RhBa (Cmcm) | DFT-r2SCAN | E_f: -0.2 eV per atom
spinel CuRh2S4 (Fd-3m) | DFT-r2SCAN | V/N: 17 Å³ per atom [experimental value: volume = 16.76 Å³/atom (diffraction)]
CuAu-ordered In0.5Ga0.5P, +1.5% biaxial strain in the (001) plane | LAK | energy relative to the unstrained structure: 3.426 meV per atom | average in-plane normal stress (+ tensile, − compressive): 1.407 GPa
Au4Yb3 (R-3) | DFT-r2SCAN | net magnetic moment μ: 0.0 Bohr magnetons per atom
Ag2SnBr2F4 (I4/mmm) | r²SCAN+rVV10 | V/N: 19 Å³ per atom
AgLiS (Fddd) | DFT-HSE06 | calculated minimum direct energy gap: 1.71 eV
BaPbSn2O6 (Amm2), -0.8% biaxial strain in the (001) plane | HSE06@PBE | calculated smallest direct gap: 3.037 eV
cubic magnesium stannide, +3% biaxial strain in the (001) plane, other dimensions held | PBE+SOC | electronic density of states near the Fermi level (within about 0.2 eV): 0.107 states/eV per atom
Na3BN2 (P42/mnm) | an independent-particle absorption spectrum (r²SCAN+rVV10, shifted to HSE06's gap) | electronic contribution to the relative permittivity at the independent-particle level: 3.20 | Abbe number (ν_d): 20.0 | difference in optical absorption threshold between polarizations: 0.25 eV | calculated absorption onset relative to the band gap: 0.68 eV
orthorhombic NiTiSi (Pnma) | r²SCAN+rVV10 | ρ_calc: 5.79 g cm⁻³ | energy above the lowest-energy combination of other phases: -81 meV per atom | crystal binding energy relative to isolated atoms: 5.76 eV per atom | density of states at the Fermi level: 0.12 per eV per atom
Ru2NaO4 (P-1) | r²SCAN+rVV10 | ρ_calc: 5.65 g cm⁻³ | energy above the lowest-energy combination of other phases: 65 meV per atom | crystal binding energy relative to isolated atoms: 4.97 eV per atom
NbHfC (R3m) | DFT-r2SCAN | bulk resistivity × MFP, basal plane: 12.48 10⁻¹⁶ Ω m² | product of resistivity and electron mean free path along the c direction: 8.376 10⁻¹⁶ Ω m²